The first ionization energy of the Th atom is 6.31 eV.

What is the first ionization energy of Ne? It is 21.56 eV.